potassium sodium hafnium bromide KNaHfBr₆ (P3̄1c, No. 163) by r²SCAN+rVV10 → field gradient Vzz (Br) 15.8 ×10²¹ V/m², field gradient's asymmetry (Br) 0.20, quadrupole coupling size (Br) 118 MHz, highest NQR line (Br) 59.3 MHz
ZnMn₃O₇·3H₂O (R3̄, No. 148) by r²SCAN+U+rVV10 → rms displacement at 298 K (Zn, c) 0.096 Å, rms displacement at 298 K (Zn, perpendicular to c) 0.083 Å, rms displacement at 298 K (Mn, c) 0.081 Å, rms displacement at 298 K (Mn, perpendicular to c) 0.054 Å, rms displacement at 298 K (O, c) 0.095 Å, rms displacement at 298 K (O, perpendicular to c) 0.085 Å
InGa₃N₂Sb₂ (R3m, No. 160) by BEEF-vdW → density of states within about 0.2 eV of the Fermi level 0.212 states/eV per atom
lithium copper fluoride LiCu₅F₁₂ (Cmmm, No. 65) by DFT-r2SCAN → magnetisation 0.35 T, spin polarisation at Fermi level -100 %
Mg2Sc3TiS8 (R-3m) by DFT-r2SCAN → mean spins with what they induce (Ti) 1 μB
barium phosphide BaP (P6̄2m, No. 189) by r²SCAN+rVV10 (remark: without LO-TO splitting) → highest zone-center phonon frequency 437 cm⁻¹
calcium manganese telluride CaMnTe₂ (P3̄m1, No. 164) by r²SCAN+rVV10 and HSE06 → highest polar longitudinal frequency 251 cm-1
scandium titanium nitride ScTi₃N₄ (Cmmm, No. 65) by DFT-r2SCAN → shear modulus 194 GPa, Young's modulus 471 GPa, Poisson ratio 0.21, density 5.14 g/cm³, hydrostatic bulk modulus 274 GPa, universal anisotropy index 0.04
Ga2Te3 (Cc), Ga on Te's site, site 4a at 0.13 0.42 0.36 by r²SCAN+rVV10 with HSE06 band edges (remark: further charges may be stable) → zero phonon line (electron capture at charge +1) 0.71 eV, relaxation energy (electron capture at charge +1) 0.35 eV, mean phonon energy (electron capture at charge +1) 12 meV, lower bound on the Huang Rhys factor (electron capture at charge +1) 29.0, classical barrier to nonradiative capture (electron capture at charge +1) 0.09 eV, emission peak if radiative (electron capture at charge +1) 0.36 eV
AuCu₂Zn intermetallic (I4/mmm, No. 139) by DFT-HSE06 (remark: doubtful: it includes the strain energy of another functional's geometry) → formation energy -0.15 eV per atom
Mn₅Co₂ intermetallic (R3̄m, No. 166) by DFT-r2SCAN → formation energy -0.13 eV per atom
InAl₂ intermetallic (C2/m, No. 12) by DFT-HSE06 (remark: doubtful: it relaxed to a cell whose proportions differ from the given one's by over 8%; without LO-TO splitting) → highest zone-center phonon frequency 244 cm⁻¹
ScMg₂Rh intermetallic (Cmcm, No. 63) by DFT-r2SCAN → mean Bader charge (Sc) 1.41 e, mean Bader charge (Mg) 1.20 e, mean Bader charge (Rh) -3.82 e
ZnAlPS (R3m, No. 160), neutral missing P atom, P-rich by DFT-r2SCAN → formation energy 4.81 eV
magnesium tantalum oxide MgTa₂O₆ (Amm2, No. 38) by DFT-PBEsol (remark: doubtful) → mean electron effective mass 1.44 electron masses
Rb₂CdCl₃F (Immm, No. 71) by r²SCAN+rVV10 → electron density of states mass 0.48 m_e, effective density of conduction states at 300 K 8.3e+18 per cm³, distance to the next conduction band 2.11 eV, hole mass 1.7 m_e, hole density of states mass 4.2 m_e, effective density of valence states at 300 K 2.1e+20 per cm³
calcium palladium germanide Ca₂Pd₂Ge (Fdd2, No. 43), mobile holes (h⁺) by HSE06 with spin–orbit coupling → Seebeck coefficient at 900 K (doping 1e+18 per cm³) -5 μV/K, Seebeck coefficient at 900 K (doping 1e+19 per cm³) -4 μV/K, Seebeck coefficient at 900 K (doping 1e+20 per cm³) 4 μV/K, Seebeck coefficient at 900 K (doping 1e+21 per cm³) 50 μV/K
K2Ga2S3Se (R3m) by r²SCAN+D3(BJ) → density 2.766 g/cm³, mean distance to the nearest neighbour 2.415 Å, lattice constant a 3.895 Å, lattice constant c 53.86 Å, mean distance from the K site to its 4 nearest neighbours 3.117 Å
cesium thallium vanadium bromide Cs₃Tl₃VBr₈ (R3̄m, No. 166) by r²SCAN+U+rVV10 → formation energy -1.38 eV per atom
CuInGeS₄ (I4̄, No. 82) by r²SCAN+rVV10 → net magnetic moment 0.00 μB per atom
barium tantalum rhodium oxide BaTaRhO₆ (P312, No. 149), (112̄0) facet, 7.9 Å film by DFT (LDA) → net magnetic moment 0.07 μB per atom
CaIrAsO₆ (P3̄1c, No. 163) by DFT-r2SCAN → formation energy -1.66 eV per atom
calcium lanthanum aluminum oxide CaLaAl₃O₇ (P2₁, No. 4) by DFT-r2SCAN → strongest infrared line 772 cm-1, strongest infrared line's intensity 1592 km/mol, total infrared intensity 8069 km/mol, highest polar longitudinal frequency 922 cm-1
praseodymium neodymium nitride Pr₄NdN₅ (I4, No. 79) by DFT-r2SCAN (remark: 4f levels left out) → energy above hull 0.0 meV/atom, density 7.32 g/cm³
magnesium aluminum germanide MgAl₂Ge₂ (P3̄m1, No. 164) by optB86b-vdW → volume 19.8 Å³ per atom
CuS₂Br (P2₁/c, No. 14) by r²SCAN+rVV10 → electron mass within layers 1.3 m_e, electron density of states mass 3.6 m_e, effective density of conduction states at 300 K 1.7e+20 per cm³, distance to the next conduction band 0.00 eV, hole mass 1.5 m_e, hole mass within layers 1.1 m_e
InPSe₂S₂ (C2, No. 5) by r²SCAN+rVV10 → calculated least direct gap 2.43 eV
Pt(111) on LiYF4(112) (scheelite structure) by r²SCAN+rVV10 → spacing 2.27 Å
cadmium zinc oxide Cd₂Zn₃O₅ (Cm, No. 8) by DFT-HSE06 → shortest distance from Zn to its first shell of neighbours 1.962 Å, longest distance from Zn to its first shell of neighbours 2.004 Å
LuBi(BO₃)₂ (R3̄, No. 148), N substituting for O by r²SCAN with HSE06 band edges (remark: further charges may be stable) → unpaired electrons (charge +1) 0.00, unpaired electrons (charge 0) 1, unpaired electrons (charge -1) 0.00
BaNbF7 (P21/m), electrons by HSE06 with spin–orbit coupling (remark: The electrons are so heavy that they may hop rather than move in bands, which the calculation assumes) → Seebeck coefficient at 600 K (doping 1e+18 per cm³) -838 μV/K, Seebeck coefficient at 600 K (doping 1e+19 per cm³) -639 μV/K, Seebeck coefficient at 600 K (doping 1e+20 per cm³) -441 μV/K, Seebeck coefficient at 600 K (doping 1e+21 per cm³) -241 μV/K
Ba₂AlSbS₅ (Pnma, No. 62) by DFT-HSE06 → calculated band gap 3.30 eV [measured: band gap 2.57 eV (powder, 295 K, diffuse reflectance)]